Computed values

r2SCAN+U gives VTlFr2F6 in R-3m a m*_DOS (electrons) of 16 m_e, an effective density of states in the conduction band at room temperature of 1.6e+21 cm⁻³, a ΔE to next CB (same spin) of 1.48 eV, an energy of the opposite-spin conduction band minimum above the CBM of 1.19 eV, a DOS effective mass m*_DOS (holes) of 28 m_e and a 300 K effective density of valence-band states NV of 3.8e+21 cm⁻³.
DFT (r2SCAN) predicts that Mo2Ca2SrBa3O12 in P-4m2 has a calculated band-gap energy of 2.48 eV.
DFT (r2SCAN) predicts that Al5IrY in P4/mmm has a TCR at room temperature of 0.38 % per K, a ρ(77 K) of 1.6 uOhm cm, a 8 nm wire resistivity at room temperature along the best of three axes of 23 uOhm cm, a current-weighted electron mean free path at room temperature of 16 nm, a Drude scattering time τ at room temperature of 18 fs and an electron thermal conductivity ke at room temperature (WF law) of 59 W m⁻¹ K⁻¹.
DFT (r2SCAN) predicts that NpCuSe2 in P2_1/c has an energy above the convex hull of 0.0 meV per atom, an atomisation energy per atom of 4.62 eV per atom, a theoretical density of 8.55 g/cm3 and a formation energy with SOC of -1.237 eV per atom.
DFT (r2SCAN) predicts that Fe4Tm3Ge4(101) in Immm (top layer half a layer of Tm, then Tm and Ge) has a work function Φ of 3.16 eV.
MS-PBEl predicts that AlCrRh4Ga2 in P4/mmm has a calculated band-gap energy of 0.00 eV.
DFT (r2SCAN) predicts that V2RhIr9 in P4/mmm has a Fermi-level DOS including spin-orbit effects of 0.75 per eV per atom and a spin-orbit-corrected cohesive energy E_coh of 6.36 eV per atom.
r2SCAN+rVV10 predicts that BF3 in P2_1/c has a splitting of the top two valence bands of 0.00 eV.
DFT (r2SCAN) predicts that Zn2Rh4MnGe in P4/mmm has a per-atom electron population of the occupied Mn(3d) states of 5.5, a Mn 3d-band center vs. EF (occupied states) of -2.80 eV, a per-atom electron population of the occupied Rh(4d) states of 8.6, a Rh 4d-band center vs. EF (occupied states) of -2.57 eV, a per-atom electron population of the occupied Zn(3d) states of 10 and a Zn 3d-band center vs. EF (occupied states) of -7.17 eV.
DFT (r2SCAN) gives Pb2Mg6Ge in Immm a ΔEf of -0.22 eV per atom.
DFT (r2SCAN) predicts that InZn2PdSc4 in R-3m has a modulus of rigidity (G) of 41.6 GPa, an elastic modulus (E) of 108 GPa, a Poisson's ratio (μ) of 0.29, a theoretical density of 5.72 g/cm3, a K of 87.3 GPa and an A^U of 1.0.
BEEF-vdW predicts that B19 PdTi (+2.4% (100) biaxial strain) has a lowest optical-branch frequency at the BZ center (negative for an imaginary mode) of 63.12 cm^-1.
r2SCAN+rVV10+SOC predicts that Sn4Ru3IrLa2Ca2 in Fmm2 has a volume of 24.0 A^3/atom.
hybrid DFT (HSE06) gives PdYbAs in P-62m (external pressure of 6 GPa) (remark: 4f levels left out) a calculated band-gap energy of 0.00 eV.
r2SCAN+U and HSE06 predicts that TiMn2O4 in P4_322 has a low-frequency dielectric constant of 19.1.
DFT (LDA) predicts that cubic ZnLiSb has a volume of 20.0 A^3/atom.
rSCAN gives WZrO4 in Pc (remark: doubtful: it includes the strain energy of another functional's geometry) a ΔEf of -2.76 eV per atom.
r2SCAN+U gives CrBa2F6 in P2_1/c a per-atom electron population of the occupied Ba(5p) states of 5.9, a VBM-referenced center of mass of the occupied Ba 5p partial DOS of -12.69 eV, a per-atom electron population of the occupied Cr(3d) states of 4.3, a VBM-referenced center of mass of the occupied Cr 3d partial DOS of -1.75 eV, a per-atom electron population of the occupied F(2p) states of 5.7 and a VBM-referenced center of mass of the occupied F 2p partial DOS of -5.40 eV.
DFT (r2SCAN) gives Sn2Pd8Sc in Immm a bare plasma frequency ωpl of 4.55 eV, an rms band velocity at the Fermi level of 6.29 ×10⁵ m/s, a bulk resistivity × electron mean free path of 16.1 ×10⁻¹⁶ Ω m², a minimum plasma frequency of 3.84 eV, a maximum plasma frequency of 5.60 eV and a ρ0λ along the best axis of 10.5 ×10⁻¹⁶ Ω m².
HSE06 + SOC gives hole carriers in GaCuTeSe in I2_12_12_1 a highest power factor normalised by the relaxation time at room temperature with a Seebeck coefficient of magnitude no less than 100 microvolts per K of 5.3 ×10¹⁰ W/(m K² s) and a highest power factor normalised by the relaxation time at 600 K with a Seebeck coefficient of magnitude no less than 100 microvolts per K of 21 ×10¹⁰ W/(m K² s).
DFT (r2SCAN) gives Cd4Al6O12Te in I-43m a bulk modulus divided by modulus of rigidity of 3.17, a longitudinal wave speed cL of 5.96 km/s, a speed of sound (transverse waves) of 2.81 km/s, a mean sound velocity vm of 3.16 km/s, a θ_Debye of 376 K and a minimum phonon thermal conductivity of 1.0 W m⁻¹ K⁻¹.
r2SCAN+rVV10 predicts that AlCaCsTe3 in Cmcm has a distance between the nearest aluminum and tellurium atoms of 2.58 angstrom, a distance between the nearest calcium and tellurium atoms of 3.14 angstrom and a distance between the nearest cesium and tellurium atoms of 3.85 angstrom.
DFT (r2SCAN) gives Sc4Ta2In3C3 in C2/c a tantalum electric field gradient (Vzz) of 15.4 ×10²¹ V/m², a η of the EFG at Ta of 0.34, a size of the Ta NMR quadrupolar coupling CQ of 1180 MHz and a highest zero-field quadrupole resonance frequency of the Ta nuclei of 250 MHz.
DFT (r2SCAN) predicts that β′-MoO3 has a volume of 13.4 A^3/atom. When it is measured, the volume is 13.34 Å³/atom (diffraction).
r2SCAN+U predicts that Ba3ZnMo2O9 in C2 has a distance between the nearest molybdenum and oxygen atoms of 1.87 angstrom, a distance between the nearest zinc and oxygen atoms of 2.08 angstrom and a distance between the nearest barium and oxygen atoms of 2.82 angstrom.
DFT (r2SCAN) gives Cr3Cu2AsS8 in R-3m a copper electric field gradient (Vzz) of -0.16 ×10²¹ V/m², a η of the EFG at Cu of 0.00, a size of the Cu NMR quadrupolar coupling CQ of 0.829 MHz, a highest zero-field quadrupole resonance frequency of the Cu nuclei of 0.415 MHz, a chromium electric field gradient (Vzz) of -1.13 ×10²¹ V/m² and a η of the EFG at Cr of 0.32.
r2SCAN+rVV10 and r2SCAN predicts that SiP in R-3m has an electron–LO-phonon coupling constant αe of 0.076, a polaronic binding energy of a conduction electron of 4.7 meV, a polaronic electron mass of 0.39 m_e, an αh of 0.091, a binding energy of the hole polaron of 5.7 meV and a polaron effective mass mp* (holes) of 0.44 m_e.
DFT (r2SCAN) predicts that PdSc5H4 in P4/mmm has a calculated band-gap energy of 0.00 eV.
r2SCAN+rVV10 predicts that UMnK2Te4 in P2/m has a distance between the nearest manganese and tellurium atoms of 2.96 angstrom, a distance between the nearest uranium and tellurium atoms of 3.05 angstrom and a distance between the nearest potassium and tellurium atoms of 3.43 angstrom.
r2SCAN+rVV10 predicts that monolayer GaSe on Pb(110) has an unrelaxed work of separation W_sep of 0.303 J/m², an interlayer spacing at the contact of 3.21 angstrom, a work function Φ of the contact of 3.76 eV and a vacuum level shift on adding the 2D layer of 0.165 eV.
DFT (r2SCAN) gives Dy31SbO48 in R3 a theoretical density of 8.25 g/cm3 and an energy above the lowest-energy combination of other phases of 19 meV per atom.
DFT (r2SCAN) gives Sc5Ru3 in P4/mmm a modulus of rigidity (G) of 47.7 GPa, an elastic modulus (E) of 123 GPa, a Poisson's ratio (μ) of 0.29, a theoretical density of 5.80 g/cm3, a K of 90.0 GPa and an A^U of 0.71.